{"compound": "monoclinic C4H4Cl6Ga2N2", "space_group": "P2_1/c", "method": "r²SCAN with spin–orbit coupling", "spin splitting of the valence band [meV]": 0.00, "valence-band spin-splitting strength α_v [eV Å]": 0.00, "SOC-induced conduction-band spin splitting [meV]": 0.00, "linear spin-splitting coefficient of the conduction band [eV Å]": 0.00}
{"compound": "palmierite-type Pb3V2O8", "lab value": "Pb3V2O8 (P21/c): formation enthalpy = -2374 kJ/mol (298 K)", "method": "DFT-r2SCAN", "energy above the convex hull [meV/atom]": 22, "cohesive energy [eV atom⁻¹]": 5.17, "mass density [g/cc]": 7.49, "formation energy per atom including spin-orbit coupling [eV atom⁻¹]": -1.971}
{"compound": "triclinic C2H6MnO6P2", "space_group": "P-1", "method": "r²SCAN+rVV10", "K_0 [GPa]": 59}
{"compound": "orthorhombic C4H11NO2Te", "space_group": "Pmn2_1", "system": "pressure: 3 GPa", "method": "r²SCAN+D3(BJ)", "lowest q = 0 optical phonon frequency ν_opt (minus sign if imaginary) [cm-1]": 63.27}
{"compound": "LaAl", "space_group": "Cmcm", "method": "PET-MAD (a learned potential that was trained on r²SCAN), at its own relaxed structure and not DFT's", "formation energy [eV atom⁻¹]": -0.46}
{"compound": "orthorhombic Ba3Zn11", "space_group": "Immm", "method": "DFT-r2SCAN", "ρ × λ (worst axis) [×10⁻¹⁶ Ω m²]": 31.9}
{"compound": "hexagonal UPtAl", "space_group": "P-62m", "lab value": "net moment = 0.46 μB/atom (at a low temperature, from the magnetisation, on a single crystal)", "method": "DFT-r2SCAN", "total magnetic moment per atom [μB per atom]": 0.00}
{"compound": "trigonal Zr3SBr7", "space_group": "P3m1", "method": "r²SCAN+rVV10", "total magnetic moment per atom [μB per atom]": 0.00}
{"compound": "tetragonal Pt8Au", "space_group": "I4/mmm", "system": "neutral v_Pt (next to 1 Au and 11 Pt), 27-atom supercell, Pt-rich conditions", "method": "MACE-MPA-0 (machine-learned potential)", "formation enthalpy [eV]": 0.91}
{"compound": "orthorhombic Ba2In2O5", "space_group": "Ima2", "system": "+1.2% axial strain in the [100] direction", "method": "DFT-PBEsol", "remark": "doubtful", "static dielectric constant": 15.9}
{"compound": "trigonal InGeTaO6", "space_group": "P-31c", "system": "holes in the valence band", "method": "HSE06 with spin–orbit coupling", "Seebeck coefficient S at T = 300 K and doping concentration 1e+18 cm⁻³ [μV/K]": 748, "Seebeck coefficient S at T = 300 K and doping concentration 1e+19 cm⁻³ [μV/K]": 550, "Seebeck coefficient S at T = 300 K and doping concentration 1e+20 cm⁻³ [μV/K]": 352, "Seebeck coefficient S at T = 300 K and doping concentration 1e+21 cm⁻³ [μV/K]": 165}
{"compound": "hexagonal Rb2Te2", "space_group": "P-62m", "method": "r²SCAN and r²SCAN+rVV10", "remark": "signs depend on the cell's orientation", "electro-optic coefficient r11 [pm/V]": -0.22}